Simulation summary

Within PBEsol+DMFT, Ta8VCrC8 (P4/m) is found to have a Sommerfeld coefficient γ of 47.34 mJ/(mol K²).
Within PBEsol+DMFT, Ta2ZrV2N5 (P3m1) is found to have a Sommerfeld coefficient γ of 6.23 mJ/(mol K²).
Within r2SCAN meta-GGA, TiSnSe2 (P63/mmc) is found to have a ΔE_hull of 85 meV/atom, a cohesive energy of the solid of 4.14 eV per atom, an electronic DOS g(EF) of 0.40 per eV per atom, an unenhanced Sommerfeld coefficient γ of 3.76 mJ/(mol K²), a ρ_calc of 5.63 g/cm³ and a formation enthalpy with spin-orbit coupling of -0.885 eV per atom.
TaNbWMo (F-43m) (+0.75% uniaxial strain along [001]) was studied in PBEsol+DMFT, where its Sommerfeld coefficient γ equals 5.420 mJ/(mol K²).
Within PBEsol+DMFT, Au2NiIn (I-4m2) (on the lattice of Au2AgIn) is found to have a Sommerfeld coefficient γ of 8.980 mJ/(mol K²).
Co2NiPd (P4/nmm) was studied in PBEsol+DMFT, where its Sommerfeld coefficient γ equals 93.72 mJ/(mol K²).
Within r²SCAN, quasi-harmonic to first order, at constant pressure, with the electrons' part, if any, beta-CdP2 (P43212) is found to have a heat capacity at constant pressure at room temperature (r2SCAN) of 66.0 J/(mol K). When it is measured, the heat capacity is 68.19 J/(mol K) (300 K).
hexagonal GaN was studied in PET-OMAD-S (machine-learned potential), where its S at 298.15 K equals 33.80 J/(mol K). Experiment gives it a standard entropy of 36.5 J/(mol K) (powder, 298 K, heat-capacity calorimetry).
Within PBEsol+DMFT, a (10-10) slab of Sc2Co3Al (about 9 Å thick (on the ordered crystal's own axes), with Ir for the outermost Co) is found to have a Sommerfeld coefficient γ of 20.904 mJ/(mol K²).
Co2Ni2In2BiSb (Pm) (1 + 1 superlattice) was studied in PBEsol+DMFT, where its Sommerfeld coefficient γ equals 15.624 mJ/(mol K²).
CaSc2Rh3 (P4/mmm) was studied in r2SCAN meta-GGA, where its ΔE_hull equals 3 meV/atom, its cohesive energy of the solid equals 5.26 eV per atom, its electronic DOS g(EF) equals 0.32 per eV per atom, its unenhanced Sommerfeld coefficient γ equals 4.50 mJ/(mol K²) and its ρ_calc equals 6.92 g/cm³.
Mn2Co2RhIrAl2 (P-4m2) was studied in r2SCAN meta-GGA, where its ΔE_hull equals 74 meV/atom, its cohesive energy of the solid equals 5.03 eV per atom, its electronic DOS g(EF) equals 0.46 per eV per atom, its unenhanced Sommerfeld coefficient γ equals 8.80 mJ/(mol K²), its ρ_calc equals 9.47 g/cm³ and its formation enthalpy with spin-orbit coupling equals -0.571 eV per atom.
Within r²SCAN+rVV10, Pt(SO4)2 (C2/m) is found to have a vibrational entropy at 100 K of 56 J/(mol K), a vibrational entropy at 200 K of 123 J/(mol K), a vibrational entropy at 298 K of 184 J/(mol K), a vibrational entropy at 600 K of 327 J/(mol K) and a vibrational entropy at 1000 K of 453 J/(mol K).
CrV2MoN4 (P3m1) (P3m1 order with 9% unlike pairs) was studied in PBEsol+DMFT, where its Sommerfeld coefficient γ equals 11.464 mJ/(mol K²).
Pt3Bi2 (Ibam) was studied in r2SCAN meta-GGA, where its ΔE_hull equals 85 meV/atom, its cohesive energy of the solid equals 4.46 eV per atom, its electronic DOS g(EF) equals 0.33 per eV per atom, its unenhanced Sommerfeld coefficient γ equals 3.85 mJ/(mol K²), its ρ_calc equals 16 g/cm³ and its formation enthalpy with spin-orbit coupling equals -0.012 eV per atom.
MgZrIrIn (F-43m) was studied in GGA-PBEsol, where its lowest zone-center optical phonon frequency (negative if imaginary) equals 129.8 1/cm, its mean electronic dielectric constant ε∞ equals 20.35, its orientation-averaged linear thermal expansion coefficient αL(300 K) equals 10.13 ppm/°C, its overall Grueneisen parameter (T = 300 K) equals 1.962, its constant-pressure heat capacity (Cp) at room temperature equals 95.00 J/(mol K) and its S at 298.15 K equals 135.00 J/(mol K).